{"formula": "KBaYSi₂O₇", "sg": "P2₁/c", "case": "substitutional Mg on the Y site (Mg_Y)", "xc": "r2SCAN with HSE06 band edges", "remark": "further charges may be stable", "zero-phonon line energy E_ZPL for capture of an electron by the defect with charge 0 [eV]": 4.69, "dFC (electron capture, initial charge state 0) [eV]": 1.49, "average phonon energy for electron capture in charge state 0 [meV]": 74, "lower limit on the Huang–Rhys factor for electron capture by a center of charge 0": 20.0, "classical NMP barrier (e⁻ capture, initial charge state 0) [eV]": 1.72, "PL band maximum ħω_max for radiative capture of a CBM electron in charge state 0 [eV]": 3.20}
{"formula": "Sr₂Pt₄SnSi₃", "sg": "P4̄m2", "xc": "r2SCAN", "absorptive part of the interband relative permittivity at 3 eV": 5.7, "absorptive part of the interband relative permittivity at 5 eV": 5.9}
{"formula": "Ba(IO3)2·H2O", "sg": "C2/c", "xc": "r2SCAN", "remark": "has imaginary modes", "optical permittivity ε_opt": 3.21, "refractive index": 1.79, "refractive index anisotropy (Δn)": 0.119, "sub-gap reflectivity R": 0.080, "clamped-ion polarisability [Å³ per formula unit]": 18.2, "maximum polar LO phonon wavenumber [1/cm]": 3600}
{"formula": "PbMgMn₂Cl₈", "sg": "P2/m", "xc": "r2SCAN+U+rVV10 shifted to the HSE06 gap", "direct absorption edge (α = 1 μm⁻¹) [eV]": 4.90, "calculated optical absorption onset relative to Eg [eV]": 0.20, "direct absorption edge (α = 10 μm⁻¹) [eV]": 5.11, "absorption coefficient at 589 nm from direct transitions [per μm]": 0.00, "η_max of an ideal 0.5 μm thick solar cell (direct transitions only) [%]": 0.0}
{"formula": "SrPb₅Te₆", "sg": "C2/m", "case": "at 1.5 GPa", "xc": "r2SCAN", "wavenumber of the lowest-lying optical phonon at the Brillouin zone centre (negative if imaginary) [1/cm]": 36.51}
{"formula": "RbMnHP3O10", "sg": "C2", "xc": "r2SCAN+U", "paramagnetic Curie temperature θp [K]": 19}
{"formula": "Ba₂Mg₃In₄Ga", "sg": "P4̄m2", "xc": "r2SCAN", "remark": "metallic, and in good metals electrons carry most of the heat", "Pugh's ratio B/G": 1.82, "vl [km s⁻¹]": 3.55, "transverse sound velocity [km s⁻¹]": 2.00, "mean sound velocity vm [km s⁻¹]": 2.22, "characteristic Debye temperature Θ [K]": 216, "κph,min [W/(m K)]": 0.45}
{"formula": "Pa5Zr", "sg": "C2/m", "xc": "r2SCAN", "enthalpy of formation [eV atom⁻¹]": 0.0}
{"formula": "MnFeCo₆", "sg": "Pmmm", "xc": "BEEF-vdW", "calculated energy band gap [eV]": 0.0}
{"formula": "TlScTe₂", "sg": "R3̄m", "xc": "HSE06", "calculated minimum direct band gap [eV]": 1.22, "bandgap calculated with spin–orbit coupling (SOC) [eV]": 0.50, "calculated density [g/cm^3]": 6.58, "formation energy ΔEcp relative to the most competing phases [meV atom⁻¹]": -56}
{"formula": "RbLiBr₂", "sg": "Immm", "xc": "PET-OMAD-S (machine-learned potential)", "V/N [Å³ per atom]": 31, "observed": "RbLiBr2 (Cmcm): volume 31.56 Å³/atom (diffraction)"}
{"formula": "TaTi₅Pt₂", "sg": "P4̄m2", "xc": "r2SCAN", "V/N [Å³ per atom]": 16}